DFT results

Q: What does r²SCAN with spin–orbit coupling give for Y2Cu2O2TeSe [P4mm, tetragonal]?
A: The a-axis electrical conductivity per relaxation time σ/τ of the undoped material at 900 K is 0.0011 ×10¹⁸ per Ω m s and the intrinsic electrical conductivity in the c direction divided by the relaxation time at 900 K is 0.00037 ×10¹⁸ per Ω m s.

Task: estimate the HSE06 with spin–orbit coupling result for the junction between ZnCdSe (Zn content 31.25%) and Zn0.4375Mg0.5625S0.375Se0.625, coherently strained to (001)-oriented InP.
Answer: barrier height for electrons going from Zn0.3125Cd0.6875Se to Zn0.4375Mg0.5625S0.375Se0.625 0.881 eV, barrier height for holes going from Zn0.3125Cd0.6875Se to Zn0.4375Mg0.5625S0.375Se0.625 0.540 eV, calculated band gap E_g of Zn0.3125Cd0.6875Se 1.56 eV and calculated band gap E_g of Zn0.4375Mg0.5625S0.375Se0.625 2.98 eV

Task: estimate the HSE06+D3 result for a two-dimensional (2D) nanosheet of InBiS [C2/m, monoclinic] (2-layer slab).
Answer: surface electron affinity χ 3.49 eV

Task: estimate the r²SCAN+rVV10 result for La2AsSe [I4_1/amd, tetragonal].
Answer: worst-axis ρ_0λ 22.2 ×10⁻¹⁶ Ω m²

Q: What does hybrid DFT (HSE06) give for H_i-Si_Ge in diamond-cubic Ge?
A: The complex binding energy for Fermi energy at the valence band edge (energy released on pairing) is 0.03 eV, the complex binding energy for Fermi energy at mid-gap (energy released on pairing) is 0.21 eV, the complex binding energy for Fermi energy at the conduction band edge (energy released on pairing) is 0.35 eV and the complex binding energy for neutral pair from neutral constituents (energy released on pairing) is 0.12 eV.

Q: What does DFT (r2SCAN) give for the (001) surface plane of BaRh2Si2 [P2_1/c, monoclinic] (top layer Si, then Rh and Si)?
A: The surface energy σ is 1.37 J/m^2.

Q: What does rMGGAC give for TaCrW [P-4m2, tetragonal]?
A: The calculated bandgap is 0.00 eV.

Task: estimate the DFT (r2SCAN) result for Li2NdReN4 [Pmn2_1, orthorhombic] (remark: 4f levels left out).
Answer: E_above_hull 0.0 meV/atom, density 6.54 g/cm3 and formation energy with SOC -0.913 eV/atom

Task: estimate the DFT (r2SCAN) result for BeSnP2 [I-42d] (remark: signs depend on the cell's orientation).
Answer: ionic contribution to the Pockels coefficient r63 -0.07 pm/V and ionic contribution to the Pockels coefficient r41 0.45 pm/V

Task: estimate the DFT (r2SCAN) result for YRh2Pt3 [Cmmm, orthorhombic].
Answer: ε_2 at 3 eV excluding the intraband (Drude) term 14 and ε_2 at 5 eV excluding the intraband (Drude) term 7.3

As measured, Sn (I4/mmm) has a volume of 29.51 Å³/atom (diffraction).
Q: What does DFT (PBEsol) give for body-centered tetragonal Sn [I4/mmm, tetragonal]?
A: The volume per atom is 26.2 Å3/atom.

Q: What does PET-OMat-S (machine-learned potential) give for Sn2Ge2S3Se [Cm, monoclinic] (under biaxial strain of -1% in the (001) plane)?
A: The volume per atom is 24.0 Å3/atom.